Q: What does HSE06 give for orthorhombic YInTe2 [Pmmn]?
A: The theoretical least direct gap is 0.84 eV, the theoretical band gap with spin-orbit coupling is 0.27 eV and the theoretical least direct gap with spin-orbit coupling is 0.78 eV.

Task: estimate the HSE06 result for Rb3Pr2HoTe6 [C2/m] (remark: 4f levels left out).
Answer: theoretical least direct gap 2.49 eV

Task: estimate the HSE06 result for tetragonal K2NbO3F [I4mm].
Answer: theoretical least direct gap 3.97 eV and theoretical band gap with spin-orbit coupling 3.06 eV

As measured, Bi2TeSe2 (R-3m) has a density of 7.94 g/cm³ (tetradymite structure, from X-ray cell). As measured, Bi2TeSe2 (alloy, R-3m) has a band gap of 0.25 eV (ARPES at 10-80 K).
Q: What does HSE06+D3 give for skippenite (Bi2TeSe2) [R-3m]?
A: The theoretical least direct gap is 1.04 eV, the density is 8.07 g/cm³ and the energy above competing phases is 39 meV/atom.